Simulation summary

rock-salt BaS (Fm-3m), at 1.5 GPa | PBEsol | mean high-frequency relative permittivity: 5.088 | orientation-averaged linear thermal expansion coefficient α_L(300 K): 10.67 ppm/K | Grüneisen constant γ at room temperature: 1.321 | molar heat capacity at constant pressure and 300 K: 48.52 J/(mol K) | entropy at 298.15 K: 77.04 J/(mol K) | mean long-wavelength refractive index: 2.256 [experiment: BaS (Fm-3m) at ambient pressure: heat capacity 49.4 J/(mol K) (298.15 K, evaluated compilation), refractive index 2.155 (at 589 nm, 298 K); BaS (cubic, Fm-3m) at ambient pressure: linear thermal expansion coefficient 12 10⁻⁶/K (298 to 1273 K), standard entropy 78 J/(mol K); BaS (rock-salt, Fm-3m) at ambient pressure: electronic permittivity 4.5]